The first ionization energy of praseodymium is 5.47 eV.

What is the first ionization energy of neodymium? It is 5.53 eV.

Tables give the first ionization energy of promethium as 5.58 eV.

In the gas phase, samarium has a first ionization energy of 5.64 eV as a free atom.